Task: estimate the PBEsol+DMFT result for CoZr2 (#140).
Answer: γ 8.979 mJ/(mol K²)
When it is measured, the Sommerfeld coefficient is 27.99 mJ/(mol K²) (at a low temperature, by calorimetry).

Q: What does r²SCAN+U+rVV10 give for Ti2CsCl7 (#11)?
A: The heat capacity Cv at 50 K is 84 J/(mol K), the heat capacity Cv at 100 K is 154 J/(mol K), the heat capacity Cv at 200 K is 213 J/(mol K), the heat capacity Cv at 298 K is 231 J/(mol K), the heat capacity Cv at 600 K is 245 J/(mol K) and the heat capacity Cv at 1000 K is 248 J/(mol K).

Task: estimate the r2SCAN meta-GGA result for NiIrScMg (#216).
Answer: lowest zone-center optical phonon frequency (negative if imaginary) 144.3 1/cm, average linear thermal expansion coefficient at 300 K 10.46 10⁻⁶/K, macroscopic Grüneisen parameter at 300 K 1.704, constant-pressure heat capacity (Cp) at 300 K 94.44 J/(mol K) and entropy at 298.15 K 123.16 J/(mol K)

Task: estimate the r2SCAN meta-GGA result for Fe3YSi2 (#194).
Answer: energy above the hull (EAH) 0.0 meV per atom, atomisation energy per atom 5.07 eV atom⁻¹, DOS at EF 0.45 per eV per atom, bare Sommerfeld coefficient 6.36 mJ/(mol K²) and mass density 5.78 g/cc

Task: estimate the r2SCAN meta-GGA result for Zn5Rh7B3 (#51).
Answer: energy above the hull (EAH) 0.0 meV per atom, atomisation energy per atom 4.75 eV atom⁻¹, DOS at EF 0.29 per eV per atom, bare Sommerfeld coefficient 10.2 mJ/(mol K²) and mass density 9.85 g/cc

Task: estimate the PBEsol+DMFT result for MoAs (Cmcm).
Answer: γ 3.356 mJ/(mol K²)

Q: What does r2SCAN meta-GGA give for MgSc3C (#221)?
A: The heat capacity Cv at 50 K is 16.0 J/(mol K), the heat capacity Cv at 100 K is 56.0 J/(mol K), the heat capacity Cv at 200 K is 96.0 J/(mol K), the heat capacity Cv at 298 K is 109.5 J/(mol K), the heat capacity Cv at 600 K is 120.5 J/(mol K) and the heat capacity Cv at 1000 K is 123.0 J/(mol K).

Q: What does PBEsol+DMFT give for GaRh2Li (#225)?
A: The γ is 4.812 mJ/(mol K²).

Task: estimate the r²SCAN+rVV10 result for La6BiSe3S2 (C2/m).
Answer: energy above the hull (EAH) 48 meV per atom, atomisation energy per atom 5.65 eV atom⁻¹, DOS at EF 0.55 per eV per atom, bare Sommerfeld coefficient 15.5 mJ/(mol K²), mass density 6.52 g/cc and formation energy with SOC -2.129 eV atom⁻¹

Q: What does r²SCAN+rVV10 give for Pd3P2S8 (#164)?
A: The phonon entropy at 50 K is 44 J/(mol K), the phonon entropy at 100 K is 117 J/(mol K), the phonon entropy at 200 K is 251 J/(mol K), the phonon entropy at 298 K is 355 J/(mol K), the phonon entropy at 600 K is 562 J/(mol K) and the phonon entropy at 1000 K is 723 J/(mol K).

Task: estimate the r2SCAN meta-GGA result for PdSc3 (#62).
Answer: energy above the hull (EAH) 35 meV per atom, atomisation energy per atom 4.51 eV atom⁻¹, DOS at EF 1.18 per eV per atom, bare Sommerfeld coefficient 11.16 mJ/(mol K²) and mass density 4.60 g/cc

Q: What does r2SCAN meta-GGA give for Zr5GeBi3 (#193)?
A: The energy above the hull (EAH) is 0.0 meV per atom, the atomisation energy per atom is 4.96 eV atom⁻¹, the DOS at EF is 0.53 per eV per atom, the bare Sommerfeld coefficient is 11.16 mJ/(mol K²), the mass density is 9.54 g/cc and the formation energy with SOC is -0.573 eV atom⁻¹.

Task: estimate the PBEsol+DMFT result for Nb2PbBaO6 (#123).
Answer: γ 9.63 mJ/(mol K²)

Task: estimate the PBEsol+DMFT result for Sn2Rh2Sr (#69).
Answer: γ 4.575 mJ/(mol K²)

Task: estimate the r2SCAN meta-GGA result for InAu6Y (#12).
Answer: energy above the hull (EAH) 29 meV per atom, atomisation energy per atom 3.81 eV atom⁻¹, DOS at EF 0.32 per eV per atom, bare Sommerfeld coefficient 6.00 mJ/(mol K²), mass density 15.06 g/cc and formation energy with SOC -0.430 eV atom⁻¹

Q: What does PBEsol+DMFT give for MnV3 (#65)?
A: The γ is 11.504 mJ/(mol K²).

Q: What does PBEsol + SOC give for alpha-Ce (Fm-3m)?
A: The λep is 0.28, the superconducting critical temperature Tc is 0.00 K, the anisotropic Tc is 0.00 K, the phonon-enhanced Sommerfeld coefficient is 5.9 mJ/(K² mol of formula units), the total DOS at the Fermi level (both spins) is 1.95 per eV per atom and the plasma frequency ωp is 4.7 eV.
When Ce (alpha, Fm-3m) is measured, the Sommerfeld coefficient is 12.8 mJ/(mol K²) (low-temperature heat capacity).

Task: estimate the r²SCAN+rVV10 result for PtS2O8 (#12).
Answer: heat capacity Cv at 50 K 32 J/(mol K), heat capacity Cv at 100 K 69 J/(mol K), heat capacity Cv at 200 K 130 J/(mol K), heat capacity Cv at 298 K 172 J/(mol K), heat capacity Cv at 600 K 233 J/(mol K) and heat capacity Cv at 1000 K 257 J/(mol K)

Task: estimate the r2SCAN meta-GGA result for ZnMn4GeN2 (#187).
Answer: energy above the hull (EAH) 58 meV per atom, atomisation energy per atom 3.83 eV atom⁻¹, DOS at EF 0.41 per eV per atom, bare Sommerfeld coefficient 7.84 mJ/(mol K²) and mass density 6.55 g/cc

Q: What does r2SCAN meta-GGA give for Sr3Pd3Al2 (Pnma)?
A: The energy above the hull (EAH) is 8 meV per atom, the atomisation energy per atom is 3.79 eV atom⁻¹, the DOS at EF is 0.38 per eV per atom, the bare Sommerfeld coefficient is 7.20 mJ/(mol K²) and the mass density is 5.26 g/cc.

Task: estimate the r2SCAN meta-GGA result for AlNb4Ti (#11).
Answer: energy above the hull (EAH) 84 meV per atom, atomisation energy per atom 5.77 eV atom⁻¹, DOS at EF 1.00 per eV per atom, bare Sommerfeld coefficient 14.16 mJ/(mol K²) and mass density 7.07 g/cc

Q: What does r2SCAN meta-GGA give for AuPd2Ca3 (#123)?
A: The energy above the hull (EAH) is 25 meV per atom, the atomisation energy per atom is 3.70 eV atom⁻¹, the DOS at EF is 0.34 per eV per atom, the bare Sommerfeld coefficient is 4.80 mJ/(mol K²), the mass density is 6.61 g/cc and the formation energy with SOC is -0.718 eV atom⁻¹.

Q: What does PBEsol+DMFT give for HgNi7 (#225)?
A: The γ is 138.96 mJ/(mol K²).

Q: What does r2SCAN meta-GGA give for LaRhIn5 (P4/mmm)?
A: The phonon entropy at 50 K is 47.6 J/(mol K), the phonon entropy at 100 K is 127.4 J/(mol K), the phonon entropy at 200 K is 235.2 J/(mol K), the phonon entropy at 298 K is 301.7 J/(mol K), the phonon entropy at 600 K is 422.1 J/(mol K) and the phonon entropy at 1000 K is 511.0 J/(mol K).